The first ionisation energy of Zn is 906 kJ/mol.

In the gas phase, Pd has a first ionisation energy of 804 kJ/mol as a free atom.